Q: What does HSE06 give for Cs1 Ga1 P1 in Immm, #71?
A: The calculated band gap E_g is 0.38 eV.

Q: What does HSE06 give for Al6 Ga3 Hf2 Zr1 in Fmmm, #69 (external pressure of 6 GPa)?
A: The calculated band gap E_g is 0.00 eV.

Q: What does HSE06 give for As1 Bi3 S6 in P2₁/m, #11?
A: The calculated band gap E_g is 1.06 eV.

Q: What does r2SCAN give for As1 O4 Pd1 in P2/m, #10?
A: The calculated band gap E_g is 0.57 eV.

Q: What does r2SCAN give for Al3 As5 Si1 Zn1 in R3m, #160?
A: The calculated band gap E_g is 0.00 eV.

Q: What does B3LYP give for C3 In2 N6 in C2/m, #12 (+1.5% uniaxial deformation along [100])?
A: The calculated band gap E_g is 2.62 eV.

Task: estimate the HSE06 result for BaBi2OF10 in P-1.
Answer: calculated band gap E_g 3.08 eV

Q: What does HSEsol give for the (100) surface of Sc2Te3 in Fddd (8.1 Å film)?
A: The calculated band gap E_g is 1.21 eV.

Task: estimate the HSE06 result for La2Zr2S7 in Fd-3m.
Answer: calculated band gap E_g 2.31 eV

Task: estimate the r2SCAN+SOC result for RhPt in R-3m.
Answer: calculated band gap E_g 0.00 eV

Q: What does GFN1-xTB (tight binding) give for PbGe2Si5 in Pmm2?
A: The calculated band gap E_g is 0.00 eV.

Task: estimate the PBE0 result for SrClF3 in P-6m2.
Answer: calculated band gap E_g 5.84 eV

Q: What does HSE06 give for Mg1 N4 Ni1 Th2 in Pmm2, #25 (under +3% shear between [001] and [100]) (remark: doubtful)?
A: The calculated band gap E_g is 0.87 eV.

Q: What does HSE06+D3(BJ) give for Al3 Ga3 S3 Se2 Te1 in P31m, #157 (+2% equibiaxial strain in (0001))?
A: The calculated band gap E_g is 1.76 eV.

Q: What does HSE06 give for potassium dithiomolybdate in C2/c, #15?
A: The calculated band gap E_g is 3.09 eV.

Q: What does r2SCAN+rVV10 give for Mg1 Pd1 Te1 in F4̄3m, #216?
A: The calculated band gap E_g is 0.00 eV.

Q: What does HSE06 give for monoclinic niobium ditelluride (+2.25% uniaxial deformation along [010])?
A: The calculated band gap E_g is 0.00 eV.
Experiment gives unstrained NbTe2 (C2/m) a band gap of 0 eV (a metal, no gap).

Q: What does HSE06 give for Mg4 O8 Sn1 Ti1 in P1̄, #2?
A: The calculated band gap E_g is 4.29 eV.

Task: estimate the r2SCAN result for N3 Y2 Zr1 in I4/mmm, #139.
Answer: calculated band gap E_g 0.00 eV

Task: estimate the HSE06 result for As1 In3 P2 in Imm2, #44.
Answer: calculated band gap E_g 0.98 eV

Q: What does HSE06 give for Cu1 Pt1 Sb1 Se3 in P2₁2₁2₁, #19?
A: The calculated band gap E_g is 1.03 eV.

Task: estimate the TASK result for CHF₃ in P6₃, #173 (external pressure of 8 GPa).
Answer: calculated band gap E_g 13.17 eV

Task: estimate the r2SCAN result for a (001) film of HfVO4 (about 10 Å thick ({110} on the underlying tetragonal axes), with Se for the outermost O).
Answer: calculated band gap E_g 0.00 eV

Task: estimate the r2SCAN+SOC result for the (11-20) surface of InSn2Te3 in P-3m1 (6.6 Å film).
Answer: calculated band gap E_g 0.00 eV